Crystal  Symmetry  System  Functional  Remark  Result  experimental value
Al<sub>9</sub>In<sub>3</sub>N<sub>2</sub>  P-3m1, No. 164  -  hybrid DFT (HSE06)  -  formation energy per atom 0.0 eV/atom  -
Pb<sub>4</sub>O(BO<sub>3</sub>)(PO<sub>4</sub>)  P2<sub>1</sub>/c, No. 14  N-for-O substitution, Wyckoff site 4e at 0.21, 0.72, 0.16, growth conditions giving the lowest defect formation energy  r2SCAN with HSE06 band edges  further charges may be stable  energy of defect formation with the Fermi level at the gap centre 2.42 eV  -
Cu<sub>3</sub>AgCl<sub>4</sub>  I-42m, No. 121  (001) in-plane biaxial strain of -0.8%  hybrid DFT (HSE06)  -  computed band gap E<sub>g</sub> 2.2 eV  -
orthorhombic potassium niobate  -  -  WC  -  volume per atom 13 Å³/atom  volume 12.94 Å³/atom (diffraction)